At the DFT (PBEsol) level, ordered K₂Se₀.₇₅S₀.₂₅ [Pm3̄m] shows an isotropic shear modulus μ (Hill approximation) of 9.14 GPa, an aggregate Young's modulus Y (VRH) of 23.56 GPa, an ω_max(Γ) of the simulation cell of 159.3 1/cm, a K₂S–K₂Se mixing energy (Fm3̄m endmembers as reference) of 2.224 meV/atom, a polycrystalline Poisson's ratio ν (Hill average) of 0.289 and a longitudinal sound velocity v_l (polycrystalline) of 3.680 km/s.

According to PET-OMAD-S (machine-learned potential), Rb₃As [P6₃/mmc] has an isotropic shear modulus μ (Hill approximation) of 5.00 GPa, an aggregate Young's modulus Y (VRH) of 13.03 GPa, a C11 of 18.23 GPa, a C12 of 10.62 GPa, a C13 of 3.69 GPa and a C33 of 26.32 GPa.

According to PET-OMAD-S (machine-learned potential), B1 YN has an isotropic shear modulus μ (Hill approximation) of 121.2 GPa, an aggregate Young's modulus Y (VRH) of 289.1 GPa, a C11 of 329.0 GPa, a C12 of 70.61 GPa, a C44 of 116.2 GPa and an ω_max(Γ) of the simulation cell of 461.0 1/cm.

At the DFT (PBE) level, rock-salt NaH shows an isotropic shear modulus μ (Hill approximation) of 19.32 GPa, an aggregate Young's modulus Y (VRH) of 45.41 GPa, a C11 of 43.97 GPa, a C12 of 12.97 GPa, a C44 of 22.39 GPa and an ω_max(Γ) of the simulation cell of 839.6 1/cm.

At the DFT (PBEsol) level, wurtzite AlN (-0.75% [112̄0] uniaxial strain) shows an isotropic shear modulus μ (Hill approximation) of 119.6 GPa, an aggregate Young's modulus Y (VRH) of 300.3 GPa, a strain energy per atom of 0.604 meV/atom, a uniaxial stress σ (positive in tension) of -2.419 GPa and a polycrystalline Poisson's ratio ν (Hill average) of 0.256. Measurements on unstrained AlN (P63mc) find a shear modulus of 130.8 GPa. Measurements on unstrained AlN (hexagonal, P63mc) find a Young's modulus of 308 GPa (ceramic) and a Poisson's ratio of 0.25 (ceramic).

At the DFT (PBEsol) level, LaSnPb₂ [P4/mmm] shows an isotropic shear modulus μ (Hill approximation) of 26.78 GPa, an aggregate Young's modulus Y (VRH) of 69.54 GPa, an ω_max(Γ) of the simulation cell of 128.8 1/cm, a LaPb₃–LaSn₃ mixing energy (Pm3̄m endmembers as reference) of 6.397 meV/atom, a polycrystalline Poisson's ratio ν (Hill average) of 0.298 and a longitudinal sound velocity v_l (polycrystalline) of 3.072 km/s.

At the DFT (PBEsol) level, rock-salt CaTe [Fm-3m] (+2% biaxial strain in the (001) plane) shows an isotropic shear modulus μ (Hill approximation) of 23.66 GPa, an aggregate Young's modulus Y (VRH) of 57.98 GPa, a strain energy per atom of 7.424 meV/atom, a direction-averaged in-plane stress σ_ip (positive for tension) of 1.829 GPa and a polycrystalline Poisson's ratio ν (Hill average) of 0.225.

According to DFT (PBEsol), Cs₃BrCl₂ [P3̄m1] has an isotropic shear modulus μ (Hill approximation) of 9.87 GPa, an aggregate Young's modulus Y (VRH) of 24.92 GPa, an ω_max(Γ) of the simulation cell of 105.4 1/cm, a CsCl–CsBr mixing energy (Pm3̄m endmembers as reference) of 5.987 meV/atom, a polycrystalline Poisson's ratio ν (Hill average) of 0.262 and a longitudinal sound velocity v_l (polycrystalline) of 2.668 km/s.

At the PET-OMAD-S (machine-learned potential) level, SrAg [P4/mmm] shows an isotropic shear modulus μ (Hill approximation) of 16.77 GPa, an aggregate Young's modulus Y (VRH) of 42.60 GPa, an ω_max(Γ) of the simulation cell of 127.0 1/cm, a polycrystalline Poisson's ratio ν (Hill average) of 0.270, a longitudinal sound velocity v_l (polycrystalline) of 3.050 km/s and an aggregate shear-wave velocity V_S of 1.712 km/s.

According to DFT (PBEsol), GaAlPSb [Pmm2] (-3.6% [010] uniaxial strain) has an isotropic shear modulus μ (Hill approximation) of 35.75 GPa, an aggregate Young's modulus Y (VRH) of 91.88 GPa, a strain energy per atom of 11.06 meV/atom, a uniaxial stress σ (positive in tension) of -4.017 GPa, a polycrystalline Poisson's ratio ν (Hill average) of 0.285 and a longitudinal sound velocity v_l (polycrystalline) of 5.231 km/s.

According to DFT (PBEsol), rock-salt NaCl (at 4 GPa) has an isotropic shear modulus μ (Hill approximation) of 20.42 GPa, an aggregate Young's modulus Y (VRH) of 53.08 GPa, a C11 of 98.35 GPa, a C12 of 17.06 GPa and a C44 of 12.38 GPa. Measurements on NaCl (Fm-3m) at ambient pressure find a shear modulus of 14.4 GPa (298 K), a Young's modulus of 39.96 GPa and a C11 of 48.7 GPa (single crystal, 300 K). Measurements on NaCl (halite, Fm-3m) at ambient pressure find a C44 of 12.81 GPa (single crystal, 300 K). Measurements on NaCl (rock salt, Fm-3m) at ambient pressure find a C12 of 12.9 GPa (single crystal, bending and torsion).

According to DFT (PBEsol), B2 IrGa has an isotropic shear modulus μ (Hill approximation) of 51.48 GPa, an aggregate Young's modulus Y (VRH) of 144.3 GPa, a C11 of 285.6 GPa, a C12 of 225.9 GPa, a C44 of 74.17 GPa and a polycrystalline Poisson's ratio ν (Hill average) of 0.402.

At the DFT (PBEsol) level, ZnGeN₂ [R3̄m] ((0001) plane strained biaxially by +1%) shows an isotropic shear modulus μ (Hill approximation) of 93.82 GPa, an aggregate Young's modulus Y (VRH) of 243.6 GPa, a C11 of 410.5 GPa, a C12 of 116.5 GPa and a C13 of 88.48 GPa.

At the DFT-LDA level, rock-salt GeS shows an isotropic shear modulus μ (Hill approximation) of 58.19 GPa, an aggregate Young's modulus Y (VRH) of 138.9 GPa, a C11 of 210.4 GPa, a C12 of 8.21 GPa and a C44 of 39.51 GPa.

According to CHGNet 0.3.0 (machine-learned potential), PbSnO3 [Pm-3m] (at 20 GPa) has an isotropic shear modulus μ (Hill approximation) of 66.66 GPa, an aggregate Young's modulus Y (VRH) of 183.3 GPa, a C11 of 400.2 GPa, a C12 of 165.6 GPa, a C44 of 44.80 GPa and a polycrystalline Poisson's ratio ν (Hill average) of 0.375.

At the PET-OMAD-S (machine-learned potential) level, Pb₂Sn₂Se₃S [I4/mmm] shows an isotropic shear modulus μ (Hill approximation) of 23.04 GPa, an aggregate Young's modulus Y (VRH) of 60.04 GPa, an ω_max(Γ) of the simulation cell of 143.8 1/cm, a polycrystalline Poisson's ratio ν (Hill average) of 0.303, a longitudinal sound velocity v_l (polycrystalline) of 3.376 km/s and an aggregate shear-wave velocity V_S of 1.796 km/s.

According to PET-OMAD-S (machine-learned potential), half-Heusler CaAuBi has an isotropic shear modulus μ (Hill approximation) of 28.32 GPa, an aggregate Young's modulus Y (VRH) of 72.41 GPa, a C11 of 86.18 GPa, a C12 of 38.58 GPa, a C44 of 31.81 GPa and a polycrystalline Poisson's ratio ν (Hill average) of 0.278.

At the PET-OMat-S (machine-learned potential) level, CdMg4O5 [Cm] shows an isotropic shear modulus μ (Hill approximation) of 42.67 GPa and an aggregate Young's modulus Y (VRH) of 113.1 GPa.

According to SevenNet-0 (machine-learned potential), TiNbMoRh [F4̄3m] has an isotropic shear modulus μ (Hill approximation) of 28.07 GPa, an aggregate Young's modulus Y (VRH) of 80.59 GPa, a C11 of 235.4 GPa, a C12 of 194.1 GPa, a C44 of 34.48 GPa and a polycrystalline Poisson's ratio ν (Hill average) of 0.435.

At the DFT (PBEsol) level, ordered Hg₀.₅Zn₀.₅Te [P4̄m2] shows an isotropic shear modulus μ (Hill approximation) of 17.57 GPa, an aggregate Young's modulus Y (VRH) of 46.78 GPa, a C11 of 73.40 GPa, a C12 of 26.48 GPa, a C13 of 39.02 GPa and a C33 of 60.64 GPa.

At the DFT (PBEsol) level, Mg3ZnO4 [Cm] shows an isotropic shear modulus μ (Hill approximation) of 43.51 GPa, an aggregate Young's modulus Y (VRH) of 117.0 GPa, an ω_max(Γ) of the simulation cell of 542.0 1/cm, a ZnO–MgO mixing energy (P63mc endmembers as reference) of -4.841 meV/atom, a polycrystalline Poisson's ratio ν (Hill average) of 0.345 and a longitudinal sound velocity v_l (polycrystalline) of 7.204 km/s.

According to DFT (PBEsol), AgGaTe₂ [I4̄2d] has an isotropic shear modulus μ (Hill approximation) of 18.12 GPa, an aggregate Young's modulus Y (VRH) of 48.41 GPa, a C11 of 65.70 GPa, a C12 of 41.68 GPa, a C13 of 41.49 GPa and a C33 of 61.97 GPa.

According to PET-OMAD-S (machine-learned potential), ZrTaGe2 [R-3m] has an isotropic shear modulus μ (Hill approximation) of 57.04 GPa, an aggregate Young's modulus Y (VRH) of 150.3 GPa, a C11 of 212.2 GPa, a C12 of 84.50 GPa, a C13 of 117.9 GPa and a C33 of 172.6 GPa.

According to GFN1-xTB (tight binding), ordered AgBr₀.₅Cl₀.₅ [P4/mmm] has an isotropic shear modulus μ (Hill approximation) of 8.77 GPa, an aggregate Young's modulus Y (VRH) of 25.00 GPa, an AgCl–AgBr mixing energy (Fm3̄m endmembers as reference) of -3.246 meV/atom, a polycrystalline Poisson's ratio ν (Hill average) of 0.426, a longitudinal sound velocity v_l (polycrystalline) of 3.408 km/s and an aggregate shear-wave velocity V_S of 1.225 km/s.

According to PET-MAD-S 1.6 (machine-learned potential), ScAlAs₂ [P4̄m2] has an isotropic shear modulus μ (Hill approximation) of 11.59 GPa, an aggregate Young's modulus Y (VRH) of 32.75 GPa, a C11 of 99.17 GPa, a C12 of 30.90 GPa, a C13 of 53.06 GPa and a C33 of 99.74 GPa.

At the DFT (PBEsol) level, ordered Sc₀.₅Al₀.₅N [R3̄m] shows an isotropic shear modulus μ (Hill approximation) of 160.5 GPa, an aggregate Young's modulus Y (VRH) of 391.5 GPa, a C11 of 476.3 GPa, a C12 of 127.1 GPa and a C13 of 94.69 GPa.

At the PET-OMAD-S (machine-learned potential) level, rock-salt SnSe [Fm3̄m] shows an isotropic shear modulus μ (Hill approximation) of 22.42 GPa, an aggregate Young's modulus Y (VRH) of 59.40 GPa, a C11 of 136.3 GPa, a C12 of 16.61 GPa, a C44 of 9.94 GPa and a polycrystalline Poisson's ratio ν (Hill average) of 0.325. Experiment gives SnSe (Pnma) a Young's modulus of 26.4 GPa (ultrasonic pulse echo) and a Poisson's ratio of 0.37 (ultrasonic pulse echo). Experiment gives SnSe (α, Pnma) a shear modulus of 16 GPa.

According to PET-OMAD-S (machine-learned potential), θ-Al₂Cu [I4/mcm] (at 3 GPa) has an isotropic shear modulus μ (Hill approximation) of 39.07 GPa, an aggregate Young's modulus Y (VRH) of 105.3 GPa, a C11 of 168.0 GPa, a C12 of 90.96 GPa, a C13 of 87.06 GPa and a C33 of 176.2 GPa. Experimentally, Al2Cu (I4/mcm) at ambient pressure has a shear modulus of 41.4 GPa (4.2 K, ultrasonic pulse-echo). Experimentally, Al2Cu (body-centred tetragonal, I4/mcm) at ambient pressure has a Young's modulus of 105 GPa.

At the DFT (PBEsol) level, Y₂ScAlN₄ [R3̄m] shows an isotropic shear modulus μ (Hill approximation) of 115.5 GPa, an aggregate Young's modulus Y (VRH) of 288.6 GPa, a C11 of 347.4 GPa, a C12 of 127.0 GPa and a C13 of 96.34 GPa.

According to DFT (PBEsol), GaAl₂N₃ [P3m1] ((0001) plane strained biaxially by -1%) has an isotropic shear modulus μ (Hill approximation) of 114.0 GPa, an aggregate Young's modulus Y (VRH) of 289.8 GPa, a C11 of 407.1 GPa, a C12 of 136.3 GPa and a C13 of 92.44 GPa.

At the DFT (PBEsol) level, ScYN₂ [R3m] shows an isotropic shear modulus μ (Hill approximation) of 33.21 GPa, an aggregate Young's modulus Y (VRH) of 91.86 GPa, a C11 of 191.4 GPa, a C12 of 103.1 GPa and a C13 of 92.42 GPa.

According to MACE-MPA-0 (machine-learned potential), CoAgAl₃ [P3m1] has an isotropic shear modulus μ (Hill approximation) of 63.88 GPa, an aggregate Young's modulus Y (VRH) of 163.1 GPa, a C11 of 193.3 GPa, a C12 of 78.36 GPa, a C13 of 76.67 GPa and a C33 of 254.6 GPa.